compound; space group; system; theory; remark; result; experimental value
(0 1 1) Y4CN surface; Imma, #74; a half layer of C termination above 3 Y; r²SCAN; -; surface energy 1.5 J/m2; -
Sn2In; -; (001)-cut slab, roughly 7 angstroms thick; HSE06; doubtful; density of states within about 0.2 eV of the Fermi level 0.654 states/eV per atom; -
MoZnN2; P6_3/mmc, #194; (10-10) in-plane biaxial strain of +0.75%; HSE12s; -; calculated band gap 0.8 eV; -
BiSe2 (bismuth diselenide); C2/m, #12; -; HSE06; -; "calculated least direct gap 0.82 eV; calculated band gap with spin-orbit coupling 0.33 eV; calculated least direct gap with spin-orbit coupling 0.69 eV"; -
crystalline HfTaN2–amorphous HfSiO4 interface, with 7 interfacial O atoms per nm²; -; -; r²SCAN; a learned potential made the glass; work function of the parted electrode 4.674 eV; -
VSbO2F6; P-1, #2; mobile holes (h⁺); r2SCAN with spin–orbit coupling; The holes are so heavy that they may hop rather than move in bands, which the calculation assumes; "highest power factor over relaxation time (300 K) 4.5 ×10¹⁰ W/(m K² s); highest power factor over relaxation time (600 K) 2.9 ×10¹⁰ W/(m K² s); highest power factor over relaxation time (900 K) 3.0 ×10¹⁰ W/(m K² s)"; -
Fe5Sn; P-3m1; -; PBEsol; -; "lattice constant a 4.085 Å; lattice constant c 5.150 Å; density 8.878 g/cm³; mean distance to the nearest neighbour 2.423 Å"; -
CuBaSi2P3; P2_1/m, #11; -; r2SCAN with spin–orbit coupling; The undoped crystal's own electrons and holes change the coefficient by 10 μV/K or more up to 10¹⁸ per cm³ at 900 K, and the second set's often at heavier doping and lower temperature too. Those values hang on the gap, and on giving electrons and holes the same relaxation time. r2SCAN usually makes a gap too narrow. HSE06 gives these bands a gap of 1.13 eV; "undoped Seebeck coefficient (600 K) -152 μV/K; undoped Seebeck coefficient (900 K) -117 μV/K"; -
non-crystalline Zr0.45Hf0.37La0.18O1.015N0.596; -; -; r2SCAN+rVV10; a learned potential made the glass; "density 7.254 g/cm³; Young's modulus 128.383 GPa; mean coordination of the cations 6.052; mean bond length 2.214 Å; formation energy -2.924 eV/atom"; -
YPtZnAl2; I4mm; -; r²SCAN; -; "mean Bader charge (Y) 1.77 e; mean Bader charge (Pt) -3.21 e; mean Bader charge (Zn) -1.49 e; mean Bader charge (Al) 1.47 e"; -
AgSnO(AsO4); C2/c; Ag on Sn's site, in equilibrium with the phases into which the crystal would decompose; r2SCAN with HSE06 band edges; -; formation energy with Fermi level at valence band top (charge -2) 5.66 eV; -
ReI3 (rhenium(III) iodide); P2_1/m, #11; Se_I, reduced coordinates (0.46, 0.25, 0.56), position 2e; r2SCAN+rVV10 with HSE06 band edges; -; "transition level above valence band (0/-1) 0.94 eV; transition level below conduction band (0/-1) 0.39 eV"; -
GaPdSc; P-6m2, #187; -; HSE06; -; formation energy -1.0 eV/atom; -
CaPd6Au6; Immm; -; r²SCAN; -; formation energy -0.2 eV/atom; -
Ba8O7; Fm-3m, #225; -; r²SCAN; -; "root-mean-square Fermi velocity 4.96 10⁵ m/s; plasma frequency along a 2.46 eV; plasma frequency along b 2.46 eV; plasma frequency along c 2.46 eV"; -
schmitterite (uranyl tellurite); Pbcm, #57; -; r2SCAN+rVV10; -; "energy above hull 0.0 meV/atom; cohesive energy 5.63 eV/atom; density 7.13 g/cm³; formation energy with spin-orbit coupling -2.389 eV/atom"; density = 6.916 g/cm³ (schmitterite, X-ray density from cell), formation enthalpy = -1605 kJ/mol (298.15 K, National Bureau of Standards evaluation of thermochemical measurements)
InCu2F8; C2/m, #12; -; r²SCAN; -; bulk modulus 79 GPa; -
PbRb2Si2O7; C2/c, #15; -; HSE06; -; calculated band gap 3.7 eV; -
SrIrAl4Si2; P4/mmm; -; r²SCAN; -; magnetic moment 0.0 μB/atom; -
Cu4YSi3; P4/mmm, #123; -; r²SCAN; metallic, and in good metals electrons carry most of the heat; "bulk over shear modulus 1.96; longitudinal sound speed 5.97 km/s; transverse sound speed 3.29 km/s; mean sound speed 3.67 km/s; Debye temperature 444 K; minimum lattice thermal conductivity 1.2 W/(m K)"; -
W3Ti5CN3; Imm2, #44; pressure: 2 GPa; r²SCAN; -; volume 12 Å³/atom; -
(10-10) Ga2CaAs2 surface; P6_3/mmc, #194; Ga (out of GaAs) termination above As (out of GaAs) and Ca; r²SCAN; -; outer atoms move out from slab middle (Ga) -0.70 Å; -
Pd3As2S8; P-3m1, #164; -; r2SCAN+rVV10; -; "mean Bader basin volume (Pd) 17.7 Å³; mean Bader basin volume (As) 15.4 Å³; mean Bader basin volume (S) 26.4 Å³"; -
Al6CrTi; P4/mmm, #123; -; r²SCAN; -; "quadrupole coupling size (Cr) 1.78 MHz; highest NQR line (Cr) 0.889 MHz"; -